compound & symmetry & method & remark & result & experimental value \\
\hline
RbBa$_{2}$Ni$_{2}$F$_{9}$ & R3m, No. 160 & HSE06 & - & theoretical least direct gap 6.40 eV & - \\
C$_{2}$H$_{6}$KO$_{6}$P & P2$_{1}$/c, No. 14 & HSE06 & - & theoretical least direct gap 7.05 eV; theoretical band gap with spin-orbit coupling 7.00 eV & - \\
CsAgSrCl$_{4}$ & P2$_{1}$/m, No. 11 & HSE06 & - & theoretical least direct gap 4.80 eV; theoretical band gap with spin-orbit coupling 4.71 eV & - \\
KBaRhH$_{6}$ & F-43m, No. 216 & HSE06 & - & theoretical least direct gap 4.32 eV; theoretical band gap with spin-orbit coupling 4.29 eV; theoretical least direct gap with spin-orbit coupling 4.32 eV & - \\
zincospiroffite (Zn$_{2}$Te$_{3}$O$_{8}$) & - & HSE06 & - & theoretical least direct gap 4.74 eV & - \\
BaCo$_{2}$O$_{4}$ & I4$_{1}$/a, No. 88 & HSE06 & - & theoretical least direct gap 3.00 eV & - \\
CsLuZnS$_{3}$ & Cmcm, No. 63 & HSE06 & - & theoretical least direct gap 3.74 eV & - \\
KVO2(SeO4)·H2O & P21/c & HSE06 & - & theoretical least direct gap 4.55 eV; theoretical band gap with spin-orbit coupling 4.49 eV & - \\
CuNi$_{2}$GeO$_{6}$ & R3, No. 146 & HSE06 & - & theoretical least direct gap 0.56 eV & - \\
CuNb$_{2}$O$_{6}$ & P-1, No. 2 & HSE06 & - & theoretical least direct gap 3.97 eV & - \\
Rb$_{2}$Mn$_{2}$InCl$_{7}$ & I4/mmm, No. 139 & HSE06 & - & theoretical least direct gap 5.18 eV & - \\
Fr$_{6}$Te$_{2}$S & I4/mmm, No. 139 & HSE06 & - & theoretical least direct gap 2.26 eV & - \\
m-LaVO$_{4}$ & - & r2SCANh & - & theoretical least direct gap 5.00 eV & - \\
Zn3BeS4 & I-42m & HSE06 & - & theoretical least direct gap 4.06 eV & - \\
Mg$_{2}$Cd$_{3}$S$_{5}$ & Imm2, No. 44 & HSE06 & - & theoretical least direct gap 2.92 eV; theoretical band gap with spin-orbit coupling 2.91 eV & - \\
Tl$_{3}$YSc$_{2}$Te$_{6}$ & C2/m, No. 12 & HSE06 & - & theoretical least direct gap 1.20 eV; theoretical band gap with spin-orbit coupling 0.55 eV; theoretical least direct gap with spin-orbit coupling 0.94 eV & - \\
BS & C2/m, No. 12 & HSE06 & - & theoretical least direct gap 3.02 eV & - \\
VOBr$_{2}$ & Immm, No. 71 & HSE06 & - & theoretical least direct gap 1.10 eV & - \\
Ba$_{2}$SiTe$_{4}$ & P2$_{1}$/m, No. 11 & HSE06 & - & theoretical least direct gap 1.83 eV; theoretical band gap with spin-orbit coupling 1.60 eV; theoretical least direct gap with spin-orbit coupling 1.65 eV & - \\
Na$_{2}$HoErS$_{4}$ & P2/m, No. 10 & HSE06 & 4f levels left out & theoretical least direct gap 3.23 eV & - \\
Cs$_{2}$SrU$_{2}$S$_{7}$ & I4/mmm, No. 139 & HSE06 & - & theoretical least direct gap 1.98 eV & - \\
Ra$_{3}$Tc$_{2}$O$_{9}$ & R-3m, No. 166 & HSE06 & - & theoretical least direct gap 1.00 eV & - \\
C$_{2}$H$_{8}$AuClN$_{4}$S$_{2}$ & C2/c, No. 15 & HSE06 & - & theoretical least direct gap 3.95 eV; theoretical band gap with spin-orbit coupling 3.73 eV; theoretical least direct gap with spin-orbit coupling 3.73 eV & - \\
C$_{16}$H$_{18}$N$_{2}$O$_{9}$ & P1, No. 1 & HSE06 & - & theoretical least direct gap 3.86 eV; theoretical band gap with spin-orbit coupling 3.64 eV & - \\
La4YbSi3O13 & P63 & HSE06 & - & theoretical least direct gap 2.36 eV & - \\
cubic perovskite CsCaBr$_{3}$ & - & HSE06 & - & theoretical least direct gap 5.97 eV; theoretical band gap with spin-orbit coupling 5.62 eV & - \\
CaFeV(P$_{2}$O$_{7}$)$_{2}$ & P1, No. 1 & HSE06 & - & theoretical least direct gap 2.80 eV & - \\
InGa$_{2}$Al$_{3}$As$_{6}$ & C222, No. 21 & HSE06 & - & theoretical least direct gap 1.79 eV; theoretical band gap with spin-orbit coupling 1.69 eV & - \\
TlAgHfS$_{3}$ & P2$_{1}$/m, No. 11 & r2SCAN & - & theoretical least direct gap 1.46 eV; theoretical band gap with spin-orbit coupling 1.38 eV & - \\
Rb$_{2}$TlNiF$_{6}$ & R-3, No. 148 & HSE06 & - & theoretical least direct gap 2.31 eV; theoretical band gap with spin-orbit coupling 1.61 eV & - \\
RbSn$_{2}$Br$_{5}$ & I4/mcm, No. 140 & HSE06 & - & theoretical least direct gap 3.34 eV & optical gap 3.08 eV (powder, 295 K, diffuse reflectance) \\
CdAl$_{2}$S$_{4}$ & Imma, No. 74 & HSE06 & - & theoretical least direct gap 3.59 eV & CdAl2S4 (tetragonal, I-4): band gap 4.2 eV (approximate) \\